Compound; Space group; Functional; Vibrational entropy at 298 K by r2SCAN [J/(mol K)]; Highest phonon at Γ without the LO shift by r2SCAN [cm⁻¹]; Most imaginary phonon (negative, or 0 if there is none) by r2SCAN [cm⁻¹]; Lowest optical phonon at Γ (negative if imaginary) by r2SCAN [cm⁻¹]; Mean phonon frequency by r2SCAN [cm⁻¹]; Zero-point energy by r2SCAN [meV per atom]; measured
TaW2B; I4_1/amd; r2SCAN, harmonic; 100.8; 619; 0; 50; 272; 50.6; -
Sc3NiC4; Immm; r2SCAN, harmonic; 124.0; 1039; 0; 200; 409; 76.0; -
NiPd2Te2; Ibam; r2SCAN, harmonic; 205.5; 261; 0; 62; 123; 22.9; -
cubic spinel ZnIn2O4; -; r2SCAN, harmonic; 146.3; 596; 0; 80; 320; 59.6; -
Sr2CaSbO6; P2_1/c; r2SCAN, harmonic; 244; 690; 0; 82; 286; 53.3; -
Mn3Co4Sn; I4/mmm; r2SCAN, harmonic; 210.4; 295; 0; 159; 214; 39.8; -
Hf5Si4; P4_12_12; r2SCAN, harmonic; 264.6; 414; 0; 64; 214; 39.8; -
c-In2O3; -; r2SCAN, harmonic; 102.0; 620; 0; 98; 328; 60.9; standard entropy 104.2 J/(mol K) (298.15 K, evaluated compilation), highest zone-centre phonon 636.2 cm⁻¹ (cubic bixbyite, single crystal, 10 K, Raman spectroscopy)
Sc4O5; I4/m; r2SCAN, harmonic; 151.2; 476; 0; 188; 344; 63.9; -
ZrSnO4; Cmmm; r2SCAN, harmonic; 108.6; 765; 0; 124; 367; 68.2; -
Cu3Sn; P6_3/mmc; r2SCAN, harmonic; 153.6; 221; 0; 87; 133; 24.6; -